DFT results

compound & symmetry & system & observed & method & remark & result \\
\hline
potassium heptafluoroprotactinate(V) (K$_{2}$PaF$_{7}$) & No. 15 & - & - & r²SCAN & - & elastic stiffness constant C$_{46}$ -1.0 GPa \\
La$_{2}$NiIrO$_{6}$ & No. 2 & - & - & r2SCAN+U & - & E_above_hull 11 meV per atom; mass density 8.41 g cm⁻³; SOC-corrected formation energy -2.491 eV/atom \\
RbHg2ScTe4 & I222 & +2.25% shear strain between [010] and [100] & - & rev-vdW-DF2 & - & conduction-band effective mass 0.44 m_0 \\
amorphous zirconium hafnium aluminum oxide (Zr$_{0.6}$Hf$_{0.25}$Al$_{0.15}$O$_{1.925}$) & - & - & - & r2SCAN+rVV10 & a learned potential made the glass & Cahill–Pohl κ$_{min}$ at 300 K 1.1 W/(m·K); Cahill–Pohl κ$_{min}$ in the high-temperature limit 1.2 W/(m·K); longitudinal acoustic velocity 5.72 km/s; shear wave speed 3.01 km/s \\
distrontium germanide (Sr$_{2}$Ge) & No. 225 & no spin & Sr2Ge (Pnma): volume = 33.67 Å³/atom (diffraction) & B3LYP & - & volume 38.4 Å3/atom \\
rutile-type magnesium hydride & - & - & - & vdW-DF-cx & - & calculated direct band gap 4.62 eV \\
V$_{2}$CrRh & No. 123 & - & - & r²SCAN & - & unscreened free-carrier plasma energy ħω_p 3.76 eV; lowest unscreened intraband plasma energy over electric-field directions 3.45 eV; lowest bulk plasmon energy 10.53 eV; solar absorptance of an opaque sample 38 %; visible light transmission (VLT) through a 10 nm film 14 %; hyperbolic window width 0.00 eV \\
MgTi$_{2}$(PO$_{4}$)$_{3}$(11-26) surface & No. 167 & top layer O, then O and 4 O & - & r²SCAN & - & azimuthally averaged tensile surface stress 2.3 N/m \\
Mg$_{3}$Cu$_{2}$(20-1) surface & No. 12 & - & - & DFT-LDA & - & E$_{vac}$ − E$_{F}$ 3.41 eV \\
iron tungstate (FeWO$_{4}$) & No. 60 & - & - & r2SCAN+U & - & magnitude of the Fe spin magnetic moment with spin-orbit coupling 3.46 μB \\
Nb$_{4}$Fe$_{3}$CoSb$_{4}$ & No. 215 & - & - & r²SCAN & the magnetic order is undecided & total magnetic moment per atom 0.03 μ_B/atom \\
SrPtGa2 & Cmcm & - & - & r²SCAN & - & avg. Bader charge (Sr) 1.38 e; avg. Bader charge (Pt) -1.54 e; avg. Bader charge (Ga) 0.08 e \\
ZnIn$_{2}$SnP$_{4}$ & No. 121 & - & - & r2SCAN+SOC & - & Seebeck coefficient S$_{a}$ of the undoped material at 600 K -560 μV/K; Seebeck coefficient S$_{a}$ of the undoped material at 900 K -332 μV/K; Seebeck tensor component S$_{cc}$ at 600 K without doping -539 μV/K; Seebeck tensor component S$_{cc}$ at 900 K without doping -292 μV/K \\
KBaNb₂O₆ & Fm-3m & - & - & r²SCAN & - & bulk modulus B$_{0}$ 191 GPa \\
LiY$_{2}$MoO$_{6}$ & No. 14 & - & - & r2SCAN+U shifted to the HSE06 gap & - & refractive index n for 589 nm light polarised at 24° to the c axis 2.24; real part of the refractive index for E ∥ b at 589 nm 2.33; 589 nm refractive index along an indicatrix axis inclined at 57° to a 2.54 \\
Rb4SrCd3F12 & Im-3m & - & - & HSE & - & calculated band gap with SOC 5.76 eV \\
LiPuVF6 & P-31c & - & - & r2SCAN+U & - & shortest Li–F bond length 2.02 Å; shortest V–F bond length 2.07 Å; shortest Pu–F bond length 2.32 Å \\
BaAu$_{2}$GeSe$_{4}$ & No. 23 & - & - & r2SCAN+SOC & - & VB spin splitting 26 meV; k-linear spin-splitting coefficient of the valence band 0.30 eV Å; conduction band spin-splitting energy 5 meV; SOC-induced spin-splitting parameter α (conduction band) 0.15 eV Å \\
Y$_{7}$ZrSi$_{8}$O$_{28}$ & No. 1 & - & - & r²SCAN & - & mass density 4.09 g cm⁻³; formation energy ΔE$_{cp}$ relative to the most competing phases 36 meV per atom; E$_{coh}$ 6.89 eV/atom \\
Bi2GeS4 & R3m & (11-20) surface & - & r2SCAN+rVV10 & - & E$_{surf}$ 0.52 J m-2 \\
KRbTlI3 & C2/c & - & - & HSE & doubtful: it includes the strain energy of another functional's geometry & mixing energy relative to K$_{2}$TlI$_{3}$ and Rb$_{2}$TlI$_{3}$ in the Immm structure 1.061 meV per atom \\
RbKZnI$_{4}$ & No. 11 & - & - & a hybrid's calculation of manganese's light (HSE06 ΔSCF on r2SCAN+U's structure, scaled to measurement) & - & luminescence energy of divalent manganese 2.193 eV \\
V$_{8}$MoCr$_{2}$ & No. 12 & - & - & r²SCAN & - & density of states at the Fermi level 1.25 per eV per atom \\
LiCmPo$_{2}$ & No. 166 & - & - & r2SCAN+rVV10 shifted to the HSE06 gap & - & refractive index n (λ → ∞) 3.08; electronic part of the relative permittivity (ε$_{el}$) 9.49; refractive index at a wavelength of 589 nm 3.84; Δn(λ → ∞) 0.205; birefringence value (Δn) at λ = 589 nm 0.496; direct optical absorption onset E$_{onset}$ at 1 μm⁻¹ 1.66 eV \\
Li$_{4}$AgBr$_{5}$ & No. 160 & - & - & GGA-PBEsol & - & minimum optical phonon frequency ω$_{min}$ at the Γ point (imaginary modes negative) 17.10 cm^-1; average electronic part of the relative permittivity 3.150; direction-averaged n(0) 1.775; linear birefringence (e-ray index minus o-ray index) -0.015 \\
DyTiO$_{3}$Cl & No. 12 & at 600 K & - & r²SCAN & - & 50% thermal conductivity accumulation frequency 59 cm^-1; 90% thermal conductivity accumulation frequency 361 cm^-1 \\
CaCo3Ge2 & P6/mmm & - & - & r²SCAN & - & imaginary part of the interband dielectric function at 0.5 eV 62; imaginary part of the interband dielectric function at 0.75 eV 39; imaginary part of the interband dielectric function at 1 eV 39; imaginary part of the interband dielectric function at 1.25 eV 27; imaginary part of the interband dielectric function at 1.5 eV 18; imaginary part of the interband dielectric function at 2 eV 14 \\
Sr$_{5}$Nb$_{4}$O$_{15}$ & No. 164 & gap: own, wavelength: 450, height: 90 & - & r2SCAN, with independent particles & - & n$_{max}$ at 450 nm 2.40 \\
CaAg$_{4}$In$_{2}$Ga & No. 166 & - & - & r²SCAN & - & volume 20.9 Å3/atom \\
BiIn$_{2}$Se$_{4}$ & No. 87 & - & - & r2SCAN+rVV10 & - & largest local spin moment inside an integration sphere 0.37 μB \\
Bi2GeSe4 & R-3m & - & - & r2SCAN+rVV10 and r2SCAN & - & wavenumber of the most intense infrared band 8 cm^-1; integrated IR intensity (strongest peak) 3913 km/mol; total integrated IR intensity 4868 km/mol; highest infrared-active longitudinal optical mode frequency 186 cm^-1 \\
argutite (germania) & - & pair made of fluorine on the oxygen site and interstitial hydrogen ($\mathrm{F_{O}}$–$\mathrm{H_{i}}$) & - & HSE & - & E$_{bind}$ for $\mathrm{F_{O}}^{•}$ + $\mathrm{H_{i}}^{•}$ ⇌ ($\mathrm{F_{O}}$–$\mathrm{H_{i}}$)$^{••}$ (isolated defects minus complex) -0.29 eV \\